DFT results

We ran r²SCAN on Ni21Pt2B6 (space group Fm-3m, cubic) and found that its volume is 9.8 Å³/atom.
We ran r²SCAN on Tb4CS2 (space group Cmmm, orthorhombic) and found that its volume is 22.9 Å³/atom.
When a configurationally random alloy of Cr0.25Sb1.75S3 (space group P1, triclinic) is calculated with r2SCAN+rVV10 (remark: The cell didn't keep the structure that is given, since its atoms moved up to 1.2 Å from their sites, so its values are those of a distorted form), the volume is 24.5 Å³/atom.
We ran mBEEF on InGaAl2N4 (space group I-42m, tetragonal) and found that its volume is 11.7 Å³/atom.
When SrCaAgF5 (space group Cmcm, orthorhombic) is calculated with r²SCAN, the volume is 14.6 Å³/atom.
When YCuSnS3 (space group Ama2, orthorhombic) is calculated with r²SCAN, the volume is 22.1 Å³/atom.
We ran r²SCAN on BiMg2AlMo6O24 (space group Pc, monoclinic) and found that its volume is 16.3 Å³/atom.
We ran r²SCAN on MoPt3 (space group Pm-3m, cubic) and found that its volume is 15.5 Å³/atom.
We ran DFT-LDA on InO (space group Immm, orthorhombic) and found that its volume is 17.4 Å³/atom.
We ran r²SCAN on NbMoO4 (space group Cmmm, orthorhombic) and found that its volume is 11.8 Å³/atom.
We ran r²SCAN on PtInF7 (space group P2_1/c, monoclinic) and found that its volume is 12.7 Å³/atom.
When PuNi5 (space group P6/mmm) is calculated with r²SCAN, the volume is 13.3 Å³/atom. In the lab, PuNi5 (P6/mmm) shows a volume of 13.62 Å³/atom (diffraction).
We ran DFT-LDA on TiNb (space group Pm-3m, cubic) and found that its volume is 16.4 Å³/atom.
When RbCrSe2 (space group R3m, rhombohedral) is calculated with HSE12s, the volume is 26.8 Å³/atom.
We ran HSE06+D3 on C4H3FeO4P (space group Cc) and found that its volume is 13.9 Å³/atom. When it is measured, the volume is 14.06 Å³/atom (123 K, diffraction).
When HgBeTe2 (space group I-42d, tetragonal) is calculated with r2SCAN+rVV10, the volume is 27.8 Å³/atom.